{"compound": "CaCuO2", "space_group": "P4/mmm", "system": "at 10 GPa", "method": "PET-OMAD-S (machine-learned potential)", "frequency of the lowest Γ-point optical mode (negative values denote imaginary frequencies) [cm^-1]": 137.4}
{"compound": "Ca₂La₇In₃N₃", "space_group": "Cmmm", "system": "(001) surface plane", "method": "DFT (PBE)", "surface energy σ [J m⁻²]": 0.78}
{"compound": "potassium tetrafluoroaurate", "space_group": "I4/mcm", "method": "r2SCAN meta-GGA", "volumetric mass density [g/cm³]": 5.07, "decomposition energy ΔEd (compound minus competing phases) [meV/atom]": -123, "cohesive energy of the solid [eV per atom]": 3.26, "measured": "density = 5.07 g/cm³ (KBrF4 type, powder, X-ray density)"}
{"compound": "KC5F3", "space_group": "P-3", "method": "r2SCAN+rVV10", "calculated minimum direct energy gap [eV]": 2.16}
{"compound": "Li₂ClF", "space_group": "R-3m", "method": "r2SCAN meta-GGA", "net spin moment [μ_B/atom]": 0.00}
{"compound": "TaNbAs", "space_group": "Pnma", "method": "DFT (PBE)", "volumetric mass density [g/cm³]": 11.26, "decomposition energy ΔEd (compound minus competing phases) [meV/atom]": 73, "cohesive energy of the solid [eV per atom]": 6.44, "electronic density of states at the Fermi level N(EF) [per eV per atom]": 0.57}
{"compound": "Au", "space_group": "Fm-3m", "system": "-1% biaxial strain in the (001) plane", "method": "r2SCAN meta-GGA", "remark": "doubtful", "strain energy Es [meV/atom]": -0.001}
{"compound": "CoInO₃", "space_group": "R3c", "method": "r2SCAN+U", "average volume per atom [Å3/atom]": 10.3}
{"compound": "CrSeF", "space_group": "I4₁md", "method": "DFT (PBE)", "volumetric mass density [g/cm³]": 4.38, "decomposition energy ΔEd (compound minus competing phases) [meV/atom]": 126, "cohesive energy of the solid [eV per atom]": 3.98}
{"compound": "MgHg₂Te₃", "space_group": "I-4m2", "system": "at the lattice parameters of MgCd₂Te₃", "method": "HSE06@PBE", "calculated band-gap energy [eV]": 0.93}
{"compound": "RbPaS₃", "space_group": "I4/mcm", "method": "r2SCAN+rVV10", "E_f [eV per atom]": -1.80}
{"compound": "chalcopyrite copper indium telluride", "system": "pressurized to 1.5 GPa", "method": "DFT-LDA", "average volume per atom [Å3/atom]": 27.7, "measured": "CuInTe2 (I-42d) at ambient pressure: volume = 29.33 Å³/atom (diffraction)"}